DFT results

crystal, symmetry, method, "lowest Γ-point optical phonon frequency (r2SCAN, negative if imaginary) [cm⁻¹]", "highest zone-centre mode frequency from r²SCAN, neglecting LO–TO splitting [cm⁻¹]", r2SCAN minimum phonon frequency ω_min over cell-doubling modes (< 0 if imaginary) [cm⁻¹], "largest imaginary phonon frequency (r2SCAN, given as negative, 0 if none) [cm⁻¹]", maximum phonon wavenumber at the r2SCAN level [cm⁻¹], average phonon frequency (r2SCAN) [cm⁻¹], experiment
PbTiO3, R-3, "r2SCAN+rVV10, harmonic", 69, 696, 31, 0, 724, 325, "PbTiO3 (tetragonal perovskite, P4mm): highest zone-centre phonon 626.8 cm⁻¹ (ceramic, 300 K, unpolarised Raman)"